{"compound": "Rb2K2Au2O (rubidium potassium gold oxide)", "space_group": "Immm, no. 71", "method": "DFT-r2SCAN", "splitting of the top two valence bands [eV]": 0.09}
{"compound": "TlLa7Cl12 (thallium lanthanum chloride)", "space_group": "R-3, no. 148", "method": "r2SCAN+rVV10", "n(Tl 6p) per atom summed over filled states": 2.2, "Tl 6p-band center vs. VBM (occupied states) [eV]": -1.37, "n(Cl 3p) per atom summed over filled states": 5.4, "Cl 3p-band center vs. VBM (occupied states) [eV]": -5.95}
{"compound": "double perovskite Ba2CoWO6", "method": "PBE+U", "Co spin moment [μB]": 2.61, "measured": "ordered moment = 2 μB (cubic double perovskite, rock-salt ordered, powder, for Co, 2 K, neutron diffraction)"}
{"compound": "Bi6OsO12 (bismuth osmium oxide)", "space_group": "R-3, no. 148", "method": "DFT-r2SCAN", "density of states at the Fermi energy including spin-orbit interaction [per eV per atom]": 0.12}
{"compound": "Mo2Ni3Si", "space_group": "P63/mmc", "method": "DFT-r2SCAN", "modulus of rigidity (G) [GPa]": 141, "elastic modulus (E) [GPa]": 359, "negative ratio of transverse to axial strain": 0.27, "crystal density [g/cm^3]": 9.11, "hydrostatic bulk modulus [GPa]": 260, "universal anisotropy": 0.02}
{"compound": "Al2CrS4 (aluminum chromium sulfide)", "space_group": "P-1, no. 2", "method": "DFT-r2SCAN", "energy above the hull (EAH) [meV atom⁻¹]": 45, "E_coh [eV/atom]": 4.32, "crystal density [g/cm^3]": 3.13, "measured": "Al2CrS4 (spinel, Fd-3m): density = 3.19 g/cm³ (X-ray density)"}
{"compound": "SrFeAsO", "space_group": "P21/m, no. 11", "method": "DFT-r2SCAN", "crystal density [g/cm^3]": 5.72, "energy above the convex hull of competing phases [meV atom⁻¹]": 95, "E_coh [eV/atom]": 4.50, "N(E_F) [per eV per atom]": 0.23}
{"compound": "amorphous Zn65Mg21Ga7W7 oxide", "method": "r2SCAN+rVV10", "remark": "a learned potential made the glass", "optical relative permittivity ε_opt": 3.90, "total static dielectric constant": 12.9}
{"compound": "chalcopyrite CdSiAs2", "system": "strained +4.5% in shear between [110] and [001]", "method": "B3LYP+SOC", "theoretical bandgap energy [eV]": 1.14, "measured": "unstrained CdSiAs2 (I-42d): band gap = 1.6 eV"}
{"compound": "high-temperature BaGeO3", "system": "Sb_Ge", "method": "r2SCAN with HSE06 band edges", "(0/+1) thermodynamic transition level above the valence band edge [eV]": 3.50, "(0/+1) thermodynamic transition level below the conduction band edge [eV]": 1.98, "(−1/0) thermodynamic transition level above the valence band edge [eV]": 3.81, "(−1/0) thermodynamic transition level below the conduction band edge [eV]": 1.68}
{"compound": "Y2CuTe (yttrium copper telluride)", "space_group": "Cmcm, no. 63", "method": "r2SCAN+rVV10", "K_0 [GPa]": 69}
{"compound": "intermetallic HfZr2", "space_group": "P6/mmm, no. 191", "system": "(0001) biaxial strain, ε = -1.5%", "method": "HSE03", "remark": "without LO-TO splitting", "highest-frequency Γ mode without LO–TO splitting [cm-1]": 163}
{"compound": "Tl3Br2Cl", "space_group": "Immm, no. 71", "method": "r2SCAN+rVV10", "energy above the hull (EAH) [meV atom⁻¹]": 38, "E_coh [eV/atom]": 2.89, "crystal density [g/cm^3]": 6.45, "ΔH_f (incl. SOC) [eV/atom]": -0.918}
{"compound": "Hg2GeSe4", "space_group": "I-4, no. 82", "system": "mobile holes (h⁺)", "method": "r2SCAN + SOC", "remark": "The undoped crystal's own electrons and holes change the coefficient by 10 μV/K or more up to 10¹⁹ per cm³ at 900 K, and the second set's often at heavier doping and lower temperature too. Those values hang on the gap, and on giving electrons and holes the same relaxation time. r2SCAN usually makes a gap too narrow. HSE06 gives these bands a gap of 1.14 eV", "largest ratio of power factor to scattering time at room temperature with a thermopower of at least 100 μV/K in magnitude [×10¹⁰ W/(m K² s)]": 7.4}
{"compound": "calcite-type ScBO3", "space_group": "R-3c, no. 167", "system": "V_O, in the growth limit that most favours this defect", "method": "r2SCAN with HSE06 band edges", "ΔE_f(q = +2) with the Fermi energy at the VBM [eV]": -4.71, "ΔE_f(q = +1) with the Fermi energy at the VBM [eV]": -1.12, "ΔE_f(q = 0) with the Fermi energy at the VBM [eV]": 2.48, "ΔE_f(q = -1) with the Fermi energy at the VBM [eV]": 8.15, "ΔE_f(q = -2) with the Fermi energy at the VBM [eV]": 14.08, "ΔE_f(q = -3) with the Fermi energy at the VBM [eV]": 20.45}
{"compound": "CsBiBeS3 (cesium bismuth beryllium sulfide)", "space_group": "P21/m, no. 11", "method": "r2SCAN shifted to the HSE06 gap + SOC", "RI (long-wavelength limit)": 2.48, "ε_∞": 6.17, "589 nm refractive index": 2.88, "long-wavelength birefringence": 0.282, "optical anisotropy Δn (589 nm)": 0.602, "absorption threshold for vertical transitions at α = 1 μm⁻¹ [eV]": 2.18}
{"compound": "2H-NbSe2", "system": "strained +4.5% in shear between [1-100] and [0001]", "method": "HSE06+D3(BJ)", "lowest zone-center optical phonon frequency (negative if imaginary) [cm-1]": 17.48}
{"compound": "Cr3C2", "space_group": "Pnma", "method": "DFT-r2SCAN", "stiffness coefficient c11 [GPa]": 343, "stiffness coefficient c12 [GPa]": 144, "stiffness coefficient c13 [GPa]": 145, "stiffness coefficient c22 [GPa]": 554, "stiffness coefficient c23 [GPa]": 120, "stiffness coefficient c33 [GPa]": 411}
{"compound": "Ga5Al3GeO14(40-3) surface", "space_group": "Cm, no. 8", "method": "DFT-r2SCAN", "remark": "may be polar", "surface energy [J m⁻²]": 1.50}
{"compound": "Y2Pd3GaGe4", "space_group": "P-4m2", "method": "DFT-r2SCAN", "ħω_p [eV]": 4.10, "r.m.s. Fermi speed [×10⁵ m/s]": 7.11, "product of resistivity and mean free path [×10⁻¹⁶ Ω m²]": 21.6, "smallest intraband plasma frequency [eV]": 2.26, "largest principal plasma frequency [eV]": 4.76, "product of bulk resistivity and mean free path (ρ_0λ) along the optimal axis [×10⁻¹⁶ Ω m²]": 16.6}
{"compound": "In2Te5(I)", "space_group": "Cc, no. 9", "system": "(001) slab, outermost layer Te, subsurface Te and In, from the bulk band edges", "method": "DFT-HSE06", "surface ionization potential (IP) [eV]": 5.30}
{"compound": "Ag2P2O7", "space_group": "C2/m, no. 12", "system": "strained +2.25% in shear between [001] and [010]", "method": "DFT-r2SCAN", "energy difference ΔE with respect to the unstrained lattice [meV atom⁻¹]": 0.857, "shearing stress [GPa]": 0.945}
{"compound": "K2IrCl4F2", "space_group": "I4/mmm", "method": "DFT-r2SCAN", "mean atomic volume [Å3/atom]": 23.4}
{"compound": "intermetallic Y2Pd4AlGa3", "space_group": "Amm2, no. 38", "method": "DFT-HSE06", "mean atomic volume [Å3/atom]": 18.4}